First-principles data

| crystal | symmetry | case | observed | theory | remark | result |
|---|---|---|---|---|---|---|
| rhombohedral As3 Y4 | R-3m | - | - | phonons alone in r²SCAN, at 300 K | - | conduction-electron mean free path at 300 K calculated with r2SCAN plus any correction for spin-orbit interaction 10.4 nm; phonon-limited electrical resistivity at 300 K 49.03 micro-ohm cm |
| orthorhombic Ni1 Rh1 Zr2 | Amm2 | - | - | r2SCAN meta-GGA | - | unscreened Drude plasma frequency ħω_p 4.04 eV; lowest of the three principal unscreened plasma energies 3.54 eV; lowest-energy plasmon 13.74 eV; −Re(ε)/Im(ε) at a wavelength of 633 nm 0.02; opaque-surface solar absorptance α_sol 41 %; visible transmittance T_vis at a film thickness of 10 nm 22 % |
| orthorhombic Ir1 Nb1 Ta6 | Cmmm | - | - | r2SCAN meta-GGA | - | shear modulus G 57.4 GPa; tensile modulus 158 GPa; ν 0.38; density 16.4 g/cm³; inverse volume compressibility 219 GPa; AU 0.16 |
| orthorhombic As2 Rb2 Si1 | Ibam | temperature: 300 K | - | r²SCAN+rVV10 | - | phononic part of the thermal conductivity for heat flow along the crystallographic a axis 0.99 W/mK; lattice thermal conductivity κl in the b direction 0.80 W/mK; κL along c 2.6 W/mK |
| tetragonal Co1 In2 Pd1 | P4/mmm | - | - | r2SCAN meta-GGA | - | Co atomic magnetic moment μ(Co) 1.38 Bohr magnetons; Pd atomic magnetic moment μ(Pd) 0.04 Bohr magnetons |
| orthorhombic Au2 Ca2 La1 | Pmmn | - | - | r2SCAN meta-GGA | - | average volume per atom 29.2 Å³/atom |
| tetragonal Ag2 Cd1 S4 Si1 | I-42m | - | - | r2SCAN meta-GGA | - | B/G 3.77; longitudinal wave velocity 4.38 km s⁻¹; transverse acoustic velocity 1.94 km s⁻¹; average elastic wave velocity vm 2.19 km s⁻¹; Debye temperature θD 231 K; minimum phonon thermal conductivity 0.58 W/mK |
| FeSnF6 | P-1 | - | - | GW (G0W0 from r²SCAN) | - | calculated minimum direct band gap 3.26 eV; bandgap calculated with spin–orbit coupling (SOC) 3.26 eV; QP renormalization factor Z_VBM 0.70; spectral weight of the quasiparticle peak at the CBM 0.85 |
| double perovskite LiLa2TaO6 | - | - | - | r2SCAN meta-GGA | - | shear modulus G 57.5 GPa; tensile modulus 145 GPa; ν 0.27; density 7.21 g/cm³; inverse volume compressibility 101 GPa; AU 0.52 |
| orthorhombic F4 Pd1 | Fdd2 | - | - | r2SCAN meta-GGA | signs depend on the cell's orientation | linear electro-optic coefficient r51 5.63 pm/V; linear electro-optic coefficient r13 4.42 pm/V; linear electro-optic coefficient r42 3.89 pm/V; linear electro-optic coefficient r23 3.20 pm/V; linear electro-optic coefficient r33 -1.34 pm/V |
| hexagonal Al6 La1 Pt4 | P-6m2 | - | - | r2SCAN meta-GGA | - | hyperbolic window width 0.00 eV; mean interband ε″ (800–2500 nm) 42 |
| non-crystalline O63.64Zr18.18Al18.18 | - | platinum on the aluminum site, site-mean value, Fermi energy at the valence band edge, chemical potentials from face-centered cubic platinum and face-centered cubic aluminum | - | r2SCAN meta-GGA | the same calculation in HSE06 failed its lab check; a learned potential made the glass | ΔEf (charge state +1) 6.59 eV; ΔEf (charge state 0) 8.17 eV; ΔEf (charge state -1) 9.61 eV; ΔEf (charge state -2) 12.87 eV; ΔEf (charge state -3) 15.72 eV |
| hexagonal B4 Hf1 Sc1 | P6/mmm | spin-orbit: if heavy | - | the bands' velocities (r²SCAN, with PBEsol's spin-orbit correction) | - | plasma frequency ωp (r²SCAN, with any spin-orbit correction) 5.50 eV |
| Mg2Cu9In | R-3m | - | - | r2SCAN meta-GGA | - | hyperbolic window width 0.00 eV; mean interband ε″ (800–2500 nm) 33 |
| orthorhombic As3 K5 Pb3 | Pnma | - | - | r²SCAN+rVV10 | - | effective mass of holes in the b direction 0.17 m0; mh* along a 0.92 m0; hole effective mass along the c axis 6.1 m0 |
| monoclinic Ge2 Sn5 Sr4 | P2/m | - | - | r2SCAN meta-GGA | - | DOS at the Fermi level (SOC included) 0.43 per eV per atom |
| monoclinic Ce1 Cl9 Cu2 K3 | C2/m | - | - | r²SCAN+rVV10 | - | cerium 5d density of states at the Fermi energy per eV per cerium atom 0.016; cerium 4f density of states at the Fermi energy per eV per cerium atom 4.92; copper 3d density of states at the Fermi energy per eV per copper atom 0.62; chlorine 3p density of states at the Fermi energy per eV per chlorine atom 0.057 |
| Mn6N | C2/m | - | - | PBEsol+DMFT at 600 K with a fixed double counting | - | magnetic-ion character at the poorer band edge in DMFT, set to 0 if gapless or if a wide band determines the gap 0.00 %; DMFT average long-lived local moment per Mn atom 3.43 Bohr magnetons |
| orthorhombic Co1 P1 Zr2 | Amm2 | - | - | r2SCAN meta-GGA | - | magnetic moment per atom 0.00 μB per atom |
| tetragonal As2 Ca2 Cs1 Rb1 | P4mm | - | - | HSE06 hybrid DFT | - | calculated VBM–CBM gap 2.05 eV |
| CaCoSn | P4/nmm | - | - | DFT (PBEsol) | - | density of states within about 0.4 eV of the Fermi energy 0.813 states/eV per atom; spin polarization ratio near the Fermi energy 4.36 %; maximum local spin moment 0.582 Bohr magnetons |
| Sc2Ni2Rh4C | I4/mmm | - | - | r2SCAN meta-GGA | - | 11 component of the elastic stiffness tensor in Voigt notation 351 GPa; 12 component of the elastic stiffness tensor in Voigt notation 114 GPa; 13 component of the elastic stiffness tensor in Voigt notation 158 GPa; 33 component of the elastic stiffness tensor in Voigt notation 282 GPa; 44 component of the elastic stiffness tensor in Voigt notation 97.0 GPa; 66 component of the elastic stiffness tensor in Voigt notation 67.2 GPa |
| fluorite CdF2 | Fm-3m | - | volume 13.03 Å³/atom (diffraction) | r2SCAN meta-GGA | - | average volume per atom 13.0 Å³/atom |
| triclinic Cd2 Cr3 O8 | P-1 | - | - | r²SCAN+U | - | electron effective mass 4.60 m0 |